Task: estimate the rSCAN result for ordered TlLiSe<sub>0.5</sub>Te<sub>0.5</sub> in P4mm, No. 99.
Answer: computed E<sub>gap</sub> 1.01 eV

Q: What does r2SCAN+rVV10 shifted to the HSE06 gap give for H2S in I41/acd?
A: The refractive index extrapolated to infinite wavelength is 1.63, the ion-clamped dielectric constant is 2.66, the n at 589 nm is 1.66, the double refraction at long wavelengths is 0.077, the birefringence Δn at 589 nm is 0.081 and the Abbe number V<sub>d</sub> is 38.
In experiments on H2S (Pbcm), the refractive index is 1.633 (film, at 670 nm, 80 K, two-angle laser interferometry).

Task: estimate the hybrid DFT (HSE06) result for F incorporated on the O sublattice in SrGeO<sub>3</sub> in P-1, No. 2 (2i position, fractional coordinates 0.04, 0.41, 0.4).
Answer: transition level (1+/1-) above E<sub>v</sub> 3.84 eV and transition level (1+/1-) below E<sub>c</sub> 1.41 eV

Task: estimate the r2SCAN+U result for SrCeO<sub>2</sub>Br in Cmc2<sub>1</sub>, No. 36.
Answer: energy above the convex hull 36 meV per atom and mass density 5.01 g/cm^3

Q: What does DFT (r2SCAN) give for HfZr3As4 in P3m1?
A: The computed E<sub>g</sub> (with SOC) is 0.00 eV.

Q: What does a dielectric-dependent hybrid+SOC give for PbTiO3/SrTi0.25Ge0.75O3 on SrTiO3(001) (remark: this method failed a lab check: barrier for electrons)?
A: The barrier height for electrons going from PbTiO<sub>3</sub> to SrTi<sub>0.25</sub>Ge<sub>0.75</sub>O<sub>3</sub> is 0.680 eV.

Q: What does r2SCAN with HSE06 band edges give for an ErGa<sub>3</sub>/4H-SiC(0001) stack (remark: this method failed its lab check; 4f levels left out)?
A: The Φ<sub>Bn</sub> is 1.31 eV and the Φ<sub>Bp</sub> is 1.82 eV.

Q: What does r2SCAN+rVV10 give for (H<sub>3</sub>O)F in Pnma, No. 62?
A: The average QTAIM charge of O is -1.28 e, the average QTAIM charge of H is 0.69 e and the average QTAIM charge of F is -0.78 e.